- C7H17NaO10 [P21]: r2SCAN+rVV10 average volume per atom 8.0 A^3/atom
- Cs2Na2MgZnO4 [C2]: DFT (PBEsol) average volume per atom 16.5 A^3/atom
- Pd2Zn2In [P4/mbm]: r2SCAN meta-GGA average volume per atom 15.6 A^3/atom
- Cd9InSb2 [P-3m1]: MACE-MPA-0 (machine-learned potential) average volume per atom 24.9 A^3/atom
- CaAg2WS4 [Pca21]: r2SCAN meta-GGA average volume per atom 21.4 A^3/atom
- MgRuGa [Pmmm], +1.6% biaxial strain in the (100) plane: optB88-vdW average volume per atom 18.7 A^3/atom
- BaCu4TiO(PO4)4 [P4212]: r2SCAN meta-GGA average volume per atom 12.2 A^3/atom [experimental value: volume = 12.16 Å³/atom (294 K, diffraction)]
- MoAu3Te4 [P-43m]: mBEEF average volume per atom 30.7 A^3/atom
- InTiVI6 [C2]: r2SCAN+U+rVV10 average volume per atom 37.7 A^3/atom
- Co3Al2 [R-3m], +1.6% uniaxial strain along [0001]: r2SCAN meta-GGA average volume per atom 13.0 A^3/atom
- Pd8P2S [C2/m]: r2SCAN meta-GGA average volume per atom 14.8 A^3/atom
- CaNiP2O7 [P-1]: r2SCAN+U average volume per atom 11.3 A^3/atom [experimental value: volume = 11.32 Å³/atom (diffraction)]